Within DFT (r2SCAN), CaMgPt2Ge2 (space group P-3m1) is found to have a volume of 18.8 Å³ per atom.

Within DFT (r2SCAN), InHf3P (space group Cmcm, No. 63) (+1.6% uniaxial strain along [010]) is found to have a volume of 20.8 Å³ per atom.

Pt3Co3MoTi (space group P-4m2, No. 115) was studied in EAM (force field), where its volume equals 13.8 Å³ per atom.

Y6Fe3Ni (space group Cm) was studied in DFT (r2SCAN), where its volume equals 23.9 Å³ per atom.

La8GeAs3Te4 (space group R-3m, No. 166) was studied in r2SCAN+rVV10, where its volume equals 31.7 Å³ per atom.

Ag3NaCl6 (space group Cmmm, No. 65) was studied in r2SCAN+rVV10, where its volume equals 24.2 Å³ per atom.

In the lab, Sn2BaS3 (P21/m) shows a volume of 26.70 Å³/atom (diffraction). Sn2BaS3 (space group I4/mmm, No. 139) was studied in DFT (r2SCAN), where its volume equals 27.9 Å³ per atom.

SnCuIn2 (space group Pm, No. 6) was studied in rev-vdW-DF2, where its volume equals 23.4 Å³ per atom.